Calculated properties

| Crystal | Space group | Case | Method | Remark | Result | measured |
|---|---|---|---|---|---|---|
| SrCaMgBiSb | Cmc2₁, no. 36 | - | PET-OMAD-S (machine-learned potential) | - | bulk modulus 34 GPa | - |
| Y₄Zn₃Sn | R-3m, no. 166 | - | r2SCAN | - | states at the Fermi level per eV per atom of its element (Y 4d) 1.05; states at the Fermi level per eV per atom of its element (Zn 3d) 0.016; states at the Fermi level per eV per atom of its element (Sn 5s) 0.028; states at the Fermi level per eV per atom of its element (Sn 5p) 0.073 | - |
| MnGa₂Se₃S | P1, no. 1 | - | r2SCAN | - | quadrupole coupling size (S) 16.8 MHz; highest NQR line (S) 9.11 MHz | - |
| Ba₂ZnSeO₆ | Fm-3m, no. 225 | +2.4% axial strain along [001] at fixed cross-section | SevenNet-0 (machine-learned potential) | - | energy relative to the unstrained cell -0.147 meV/atom; uniaxial stress, positive in tension 0.729 GPa | - |
| Tb₂Ni₂Al | Immm, no. 71 | - | r2SCAN | - | elastic constant (C11) 160 GPa; elastic constant (C12) 65.5 GPa; elastic constant (C13) 82.7 GPa; elastic constant (C22) 162 GPa; elastic constant (C23) 57.7 GPa; elastic constant (C33) 138 GPa | - |
| Ga3AlN4 | P-43m | O on N's site, in the growth that favours it most | r2SCAN with HSE06 band edges | - | formation energy with Fermi level in mid gap 0.26 eV | - |
| TiSi₂O₆ | C2/c, no. 15 | point defect V_Si | HSE06 | - | transition level above valence band (-1/-2) 3.50 eV; transition level below conduction band (-1/-2) 1.72 eV; transition level above valence band (-2/-4) 4.51 eV; transition level below conduction band (-2/-4) 0.70 eV | - |
| Cs₂CoNpO₆ | I4/mmm, no. 139 | - | HSE06 | - | computed band gap 2.04 eV | - |
| NiCrSb₂ | P6₃/mmc, no. 194 | - | SCAN | not the ground state | computed band gap 0.00 eV | - |
| Ni₅Sn₃ | C2/c, no. 15 | - | r2SCAN | - | states at the Fermi level 0.60 per eV per atom | - |
| Ag₂SiO₃ | P2₁2₁2₁, no. 19 | hole carriers | HSE06+SOC | - | Seebeck coefficient at 300 K (doping 1e+18 per cm³) 621 μV/K; Seebeck coefficient at 300 K (doping 1e+19 per cm³) 423 μV/K; Seebeck coefficient at 300 K (doping 1e+20 per cm³) 229 μV/K; Seebeck coefficient at 300 K (doping 1e+21 per cm³) 66 μV/K | - |
| FeCoSi | F-43m, no. 216 | - | r2SCAN | - | largest atomic moment 2.73 μB; magnetisation 0.91 T; size of the spin polarisation at Fermi level 100 %; lead of parallel spins over the best other order 101 meV per magnetic atom | - |
| NbPd₂ | Immm, no. 71 | under an applied pressure of 4 GPa | HSE06 | - | lowest optical phonon at the zone centre (negative if imaginary) 139.9 cm⁻¹ | - |
| Rb2CdNpO6 | Fm-3m | - | HSE06 | - | sizes of the largest moments within atomic spheres (O) 0.15 μB | - |
| AgGaSeS | Cc | holes | r2SCAN+SOC | - | Seebeck coefficient at 300 K (doping 1e+18 per cm³) 479 μV/K; Seebeck coefficient at 300 K (doping 1e+19 per cm³) 290 μV/K; Seebeck coefficient at 300 K (doping 1e+20 per cm³) 147 μV/K; Seebeck coefficient at 300 K (doping 1e+21 per cm³) 78 μV/K | - |
| PdPtGa | Pnma, no. 62 | - | r2SCAN | - | resistivity times mean free path along worst axis 29.7 ×10⁻¹⁶ Ω m² | - |
| Ti₃Mn₂Ru | P4/mmm, no. 123 | - | r2SCAN | - | nearest neighbours (Ti–Mn) 2.62 Å; nearest neighbours (Ti–Ru) 2.64 Å | - |
| L12 ScAl₃ (110) surface | Pm-3m, no. 221 | - | r2SCAN | - | surface energy 1.56 J/m2 | - |
| CaYAgSSe₂ | Cmcm, no. 63 | - | DD-RSH-CAM | - | computed smallest direct gap 3.011 eV | - |
| Re2O7 | P212121 | - | rVV10 | - | volume 14.5 Å³/atom | volume = 14.38 Å³/atom (diffraction) |
| CsTlTi₄V₆O₂₄ | P2₁, no. 4 | - | r2SCAN+U | - | computed least direct gap 2.90 eV | - |
| La₄NiPt₃Si₄ | C2, no. 5 | under an applied pressure of 1.5 GPa | r2SCAN | - | lowest optical phonon at the zone centre (negative if imaginary) 66.68 cm⁻¹ | - |
| cubic BP(110) deposited on tetragonal PtS(101) | - | - | r2SCAN+rVV10 with HSE06 band edges | - | valence offset (film less substrate) -0.188 eV; conduction offset (film less substrate) 0.196 eV | - |
| I4/mcm Ta2B(001) on I-4 Zr3Te(100) | - | - | r2SCAN+rVV10 | - | work of separation 3.22 J/m²; shortest distance across 2.33 Å; contact potential 2.12 eV | - |
| Cd₂SnSiP₄ | I-4, no. 82 | - | HSE06 | - | computed least direct gap 1.96 eV; computed band gap with spin-orbit coupling 1.95 eV; computed least direct gap with spin-orbit coupling 1.95 eV | - |
| cubic CaS(100) deposited on orthorhombic Sr₂Ta₂O₇(010) | - | - | r2SCAN+rVV10 with HSE06 band edges | - | valence offset (film less substrate) 1.87 eV; conduction offset (film less substrate) 0.911 eV | - |
| 8H-SiC | P63mc | - | r2SCAN | signs depend on the cell's orientation | electrons' part of the Pockels coefficient (r33) -1.00 pm/V; electrons' part of the Pockels coefficient (r13) 0.53 pm/V; electrons' part of the Pockels coefficient (r51) 0.52 pm/V | - |
| Y₂ZnAl | P4/mmm, no. 123 | - | MS1 | - | volume 23.1 Å³/atom | - |
| NaNi₂CoF₈ | Cmmm, no. 65 | - | r2SCAN+U | - | distance to the next valence band of its spin 0.00 eV | - |
| Ba₂AgAl₃ | Cm, no. 8 | - | r2SCAN | - | elastic constant (C46) 5.1 GPa | - |
| MgRu₂Ge₂ | P4/mbm, no. 127 | point defect Fe_Ru, 1 out of 12 | HSE06 | doubtful: it includes the strain energy of another functional's geometry | substitution energy 2.36 eV | - |
| LaYO₂Se | P2₁/m, no. 11 | - | r2SCAN shifted to the HSE06 gap | - | refractive index at long wavelengths 2.21; electronic permittivity 4.87; refractive index at 589 nm 2.29; birefringence at long wavelengths 0.094; birefringence at 589 nm 0.116; Abbe number 19 | - |